Simulation summary

When BaGdCuFeO₅ (#99) is calculated with DFT-HSE06, the max. abs. magnetic moment per Gd atom (within atomic spheres) is 6.90 Bohr magnetons, the max. abs. magnetic moment per Fe atom (within atomic spheres) is 3.75 Bohr magnetons, the max. abs. magnetic moment per Cu atom (within atomic spheres) is 0.68 Bohr magnetons and the max. abs. magnetic moment per O atom (within atomic spheres) is 0.23 Bohr magnetons. We ran DFT-HSE06 on ScCrO₂Br₂ (#25) and found that its max. abs. magnetic moment per Cr atom (within atomic spheres) is 2.53 Bohr magnetons. When Cs₃CuHg₂F₉ (#12) is calculated with DFT-HSE06, the max. abs. magnetic moment per Cu atom (within atomic spheres) is 0.82 Bohr magnetons. We ran DFT-HSE06 on pyroxene CaNiGe₂O₆ and found that its max. abs. magnetic moment per Ni atom (within atomic spheres) is 1.73 Bohr magnetons. When it is measured, the ordered moment is 2.09 μB (for Ni, 1.4 K, neutron powder diffraction). When MnZrNbO₆ (#102) is calculated with DFT-HSE06, the max. abs. magnetic moment per Mn atom (within atomic spheres) is 3.38 Bohr magnetons. When Cs2PbFeBr6 (Immm) is calculated with DFT-HSE06, the max. abs. magnetic moment per Fe atom (within atomic spheres) is 3.62 Bohr magnetons. We ran DFT-HSE06 on MgMnP₂O₇ (#5) and found that its max. abs. magnetic moment per Mn atom (within atomic spheres) is 4.25 Bohr magnetons. When ZnFe₃O(PO₄)₃ (#11) is calculated with DFT-HSE06, the max. abs. magnetic moment per Fe atom (within atomic spheres) is 4.07 Bohr magnetons and the max. abs. magnetic moment per O atom (within atomic spheres) is 0.12 Bohr magnetons. We ran DFT-HSE06 on AgBrF₅ (#2) and found that its max. abs. magnetic moment per Ag atom (within atomic spheres) is 0.58 Bohr magnetons. We ran DFT-HSE06 on RbPdRu₂O₈ (#12) and found that its max. abs. magnetic moment per Ru atom (within atomic spheres) is 0.67 Bohr magnetons, its max. abs. magnetic moment per Pd atom (within atomic spheres) is 0.52 Bohr magnetons and its max. abs. magnetic moment per O atom (within atomic spheres) is 0.23 Bohr magnetons. We ran DFT-HSE06 on Na5FeO4 (Pbca) and found that its max. abs. magnetic moment per Fe atom (within atomic spheres) is 3.72 Bohr magnetons and its max. abs. magnetic moment per O atom (within atomic spheres) is 0.19 Bohr magnetons. We ran DFT-HSE06 on LaNiIrO₆ (#149) and found that its max. abs. magnetic moment per Ir atom (within atomic spheres) is 1.17 Bohr magnetons, its max. abs. magnetic moment per Ni atom (within atomic spheres) is 0.92 Bohr magnetons and its max. abs. magnetic moment per O atom (within atomic spheres) is 0.22 Bohr magnetons.